AgGaSiSe4 in I-4
functional: r2SCAN+rVV10
band gap pressure coefficient: 93.1 meV/GPa
computed change in band gap per unit volumetric strain: -3.66 eV
computed change in the smallest direct energy gap per unit volumetric strain: -1.81 eV
bulk modulus of elasticity: 39.3 GPa

FeCuSb2 in P-3m1
functional: r2SCAN + spin-orbit coupling
m_orb(Fe) for M ∥ [0.50 1 −0.33]: 0.086 μ_B
Fe orbital moment for magnetization along the a axis: 0.073 μ_B

LaCu6Ti4Ru4O24 in Pmm2
functional: DFT-r2SCAN
ΔE_f: -1.9 eV/atom

Ni2SiO4 olivine
functional: r2SCAN+U shifted to the HSE06 gap
RI (long-wavelength limit): 1.83
high-frequency relative permittivity: 3.36
refractive index n (λ = 589 nm): 1.86
long-wavelength birefringence: 0.040
Δn at 589 nm: 0.043
Abbe number: 46
experiment: refractive index 1.987 (orthorhombic, at 589 nm, middle principal value)

h-BN in P6_3/mmc, B_N-Be_B
functional: PBE0
remark: B_N–Be_B(+1) may not be converged
(1+/0) thermodynamic transition level above the valence band edge: 2.21 eV

tetragonal BaRuGe in P4/nmm
functional: r2SCAN+rVV10
Drude plasma energy ħΩ_p: 1.25 eV
RMS Fermi velocity: 1.88 ×10⁵ m/s
bulk resistivity × electron mean free path: 66.9 ×10⁻¹⁶ Ω m²
smallest intraband plasma frequency: 1.03 eV
maximum plasma energy ħω_p: 1.35 eV
figure of merit ρλ along the optimal transport axis: 62.1 ×10⁻¹⁶ Ω m²

monoclinic SbAs3Se6 in P2_1/m
functional: r2SCAN + spin-orbit coupling
remark: The undoped crystal's own electrons and holes change the coefficient by 10 μV/K or more up to 10¹⁸ per cm³ at 600 K and up to 10¹⁹ at 900 K, and the second set's often at heavier doping and lower temperature too. Those values, of which some even have their sign reversed, hang on the gap, and on giving electrons and holes the same relaxation time. r2SCAN usually makes a gap too narrow. HSE06 gives these bands a gap of 0.91 eV
intrinsic Seebeck coefficient along the least conductive principal axis at 300 K: -494 μV/K
intrinsic Seebeck coefficient along the least conductive principal axis at 600 K: -266 μV/K
intrinsic Seebeck coefficient along the least conductive principal axis at 900 K: -192 μV/K

YGa2 in P6/mmm
functional: r2SCAN+rVV10
ΔE_f: -0.8 eV/atom
experiment: formation enthalpy -204 kJ/mol (by direct synthesis calorimetry)

orthorhombic YAgHfS4 in Imma
functional: DFT-HSE06
computed band-gap energy: 1.7 eV

hexagonal RbZnSb in P6_3/mmc
functional: r2SCAN+rVV10
theoretical density: 4.58 g cm⁻³
E_hull (compound itself excluded from the hull): -94 meV atom⁻¹
cohesive energy (E_coh): 2.25 eV/atom

cubic ordered YGa0.5Al0.5 in Fm-3m
functional: DFT-r2SCAN
real permittivity ε′ at 633 nm: -2.7
imaginary permittivity ε″ at 633 nm: 31

tetragonal Nb2Pt9Cu in P4/mmm
functional: DFT-r2SCAN
CIELAB lightness L*: 84
a* value: 0.00
CIELAB yellow-blue coordinate b*: 2
chroma (C*_ab): 2

monoclinic Sn2P2O7 in C2/c
functional: r2SCAN+rVV10
electron mass parallel to the a-axis: 1.6 m_e
electron m* (∥ b): 2.7 m_e
effective electron mass along c*: 4.1 m_e

Ti2NbCo6Ni3 in R3m, +0.5% biaxial strain in the (11-20) plane
functional: DFT-PBEsol
cell volume per atom: 11 A^3/atom

aragonite-type PbCO3
functional: DFT-r2SCAN
computed band-gap energy: 3.8 eV
experiment: band gap 4.4 eV

amorphous La2O3, Fe on La's site, mean over sites
functional: DFT-r2SCAN
remark: the same calculation in HSE06 failed its lab check; a learned potential made the glass
(1+/0) thermodynamic transition level above the valence band edge: 0.80 eV
(0/1-) thermodynamic transition level above the valence band edge: 2.38 eV
(1-/2-) thermodynamic transition level above the valence band edge: 3.16 eV

Ag2CuPuCl8 in P-1
functional: r2SCAN+rVV10
electron density-of-states effective mass: 19 m_e
effective density of states in the conduction band at 300 K: 2.1e+21 cm^-3
E(next same-spin CB) − E(lowest CB): 0.13 eV
m_h: 2.0 m_e
hole DOS effective mass: 2.4 m_e
N_v at 300 K: 9.4e+19 cm^-3

orthorhombic CsFe2Se3 in Cmcm
functional: DFT-HSE06
high-frequency relative permittivity: 6.01
optical index n: 2.45
Δn: 0.601
sub-gap reflectivity R: 0.177
electronic polarizability: 24.6 Å³ per formula unit

trigonal BaMg2BiSb in P3m1
functional: r2SCAN shifted to the HSE06 gap + spin-orbit coupling
computed optical absorption onset relative to E_g: 0.52 eV
photon energy at which the direct absorption coefficient reaches 10 μm⁻¹: 1.77 eV
direct optical absorption coefficient α at λ = 589 nm: 18 per μm
ideal PCE at 0.5 μm absorber thickness (direct transitions only): 17.0 %

Y3Pt8Cu in R3m
functional: DFT-r2SCAN
reflectance at a wavelength of 450 nm: 59 %
reflectance at a wavelength of 550 nm: 59 %
reflectance at a wavelength of 633 nm: 54 %
reflectance at a wavelength of 650 nm: 53 %

cubic SrRu4Sb12 in Im-3
functional: DFT-r2SCAN
real permittivity ε′ at 633 nm: 27
imaginary permittivity ε″ at 633 nm: 15

trigonal YBiRuO6 in P-31c
functional: DFT-r2SCAN
remark: has imaginary modes; may be too low, without LO-TO splitting
phonon cutoff frequency: 582 cm^-1

hexagonal KNbS2 (10-10) in P6_3/mmc, outermost layer S, subsurface KNb
functional: DFT-r2SCAN
computed surface gap: 0.00 eV

monoclinic K2OsBr6 (001) in C2/m, 17.8-Å-thick slab
functional: DFT-HSE06
computed band-gap energy: 1.3 eV